Bi1 Mn2 O5 in #55 was studied in MS2, where its heat of formation equals -1.80 eV per atom.
Au8 Ga2 Sn1 in #12 was studied in r2SCAN, where its heat of formation equals -0.07 eV per atom.
Within r²SCAN+rVV10, BaAg2Se2 in C2/c is found to have a heat of formation of -0.99 eV per atom.
Within r2SCAN, Ge1 Pb2 Y1 in #63 is found to have a heat of formation of -0.38 eV per atom.
Pd3InSn2Sb6 in R-3 was studied in r2SCAN, where its heat of formation equals -0.21 eV per atom.
Hg3TiO2F6 in R-3m was studied in r²SCAN+rVV10, where its heat of formation equals -2.17 eV per atom.
Within r2SCAN, Ba3ReO5Cl2 in Cmcm is found to have a heat of formation of -2.70 eV per atom.
Within WC, B1 Pt6 Ti2 in #225 is found to have a heat of formation of -0.58 eV per atom.
B3 Be21 Fe4 in #166 was studied in r2SCAN, where its heat of formation equals -0.09 eV per atom.
Ruddlesden–Popper Sr$_{3}$Ti$_{2}$O$_{7}$ in #139 was studied in revPBE, where its heat of formation equals -2.92 eV per atom.
Within r2SCAN, Ba2 Ga1 Pt6 Sb1 in #12 is found to have a heat of formation of -0.76 eV per atom.
Measurements on Ag2CrO4 (Pnma) find a formation enthalpy of -731.5 kJ/mol (298 K, Barin's thermochemical tables). Within LDA, orthorhombic Ag$_{2}$CrO$_{4}$ is found to have a heat of formation of -1.24 eV per atom.
Hf1 Se3 Te3 Ti1 Zr1 in #8 was studied in rev-vdW-DF2, where its heat of formation equals -1.04 eV per atom.
Within r2SCAN, SbNiO3 in Pnma (remark: not the ground state; doubtful: the cells may be in different spin or electronic states, so their differences needn't come from the stated change) is found to have a heat of formation of -1.22 eV per atom.
Ba2 Hf1 O6 Pu1 in #148 was studied in r²SCAN+U, where its heat of formation equals -3.54 eV per atom.
Within r²SCAN+rVV10, Cl8 La1 Pb2 Rb1 in #47 is found to have a heat of formation of -2.03 eV per atom.
Within r2SCAN, Rb1 Sb1 Zn1 in #194 is found to have a heat of formation of -0.51 eV per atom.
Cl6 In1 Mg1 Na1 in #163 was studied in r²SCAN+rVV10, where its heat of formation equals -1.88 eV per atom.
Within RPBE, B1 Fe2 O12 P3 in #176 is found to have a heat of formation of -1.82 eV per atom.
Ga3 In8 N11 in #36 was studied in r2SCAN, where its heat of formation equals -0.23 eV per atom.
Within MS-B86bl, LaLi2Au3 in P4/mmm is found to have a heat of formation of -0.60 eV per atom.
Br4 Ce1 La1 in #10 was studied in r²SCAN+rVV10, where its heat of formation equals -1.93 eV per atom.
Within HSE06, Ba1 O3 Pd1 Ra1 in #15 is found to have a heat of formation of -1.97 eV per atom.
Within r2SCAN, Al2 Ba2 O7 in #5 (no spin) is found to have a heat of formation of -2.59 eV per atom.